{"formula": "trigonal Os3NaO9", "sg": "P-3m1", "xc": "DFT (r2SCAN)", "volume [Å³/atom]": 12.3}
{"formula": "antiperovskite CdNi3N", "xc": "PET-OMat-S (machine-learned potential)", "volume [Å³/atom]": 11.4, "experiment": "volume = 11.40 Å³/atom (diffraction)"}
{"formula": "LiRh", "sg": "P-6m2", "xc": "DFT-PBE", "volume [Å³/atom]": 13.4}
{"formula": "tetragonal Ru2LaSi2", "sg": "I4/mmm", "xc": "DFT-PBE", "volume [Å³/atom]": 18.1}
{"formula": "triclinic RuI2F4", "sg": "P-1", "xc": "r2SCAN+rVV10", "volume [Å³/atom]": 19.6}
{"formula": "triclinic VNb4Rb5O15", "sg": "P1", "xc": "r2SCAN+rVV10", "volume [Å³/atom]": 15.2}
{"formula": "monoclinic Ni2CuO3", "sg": "C2", "xc": "r2SCAN+U", "volume [Å³/atom]": 9.4}
{"formula": "orthorhombic LuSBr", "sg": "Cmcm", "xc": "r2SCANh", "volume [Å³/atom]": 32.3}
{"formula": "trigonal HfSiC2", "sg": "P3m1", "case": "-0.8% uniaxial strain along [1-100]", "xc": "SevenNet-0 (machine-learned potential)", "volume [Å³/atom]": 12.9}
{"formula": "Ti2NbSi6", "sg": "Fddd", "xc": "DFT (r2SCAN)", "volume [Å³/atom]": 14.2}
{"formula": "trigonal PtCs6S2", "sg": "P-3m1", "xc": "r2SCAN+rVV10", "volume [Å³/atom]": 43.4}
{"formula": "wurtzite CdSe", "sg": "P63mc", "xc": "revPBE", "volume [Å³/atom]": 30.5, "experiment": "volume = 28.05 Å³/atom (diffraction)"}
{"formula": "trigonal AsTeI", "sg": "P-3m1", "xc": "r2SCAN+rVV10", "volume [Å³/atom]": 32.1}
{"formula": "triclinic Hf3Sc2Lu2O12", "sg": "P-1", "xc": "DFT-PBE", "volume [Å³/atom]": 12.4}
{"formula": "trigonal Zn2CdS2Te", "sg": "P3m1", "xc": "Stillinger-Weber (force field)", "volume [Å³/atom]": 24.4}
{"formula": "orthorhombic VTl2NaO4", "sg": "Imm2", "xc": "DFT (r2SCAN)", "volume [Å³/atom]": 20.1}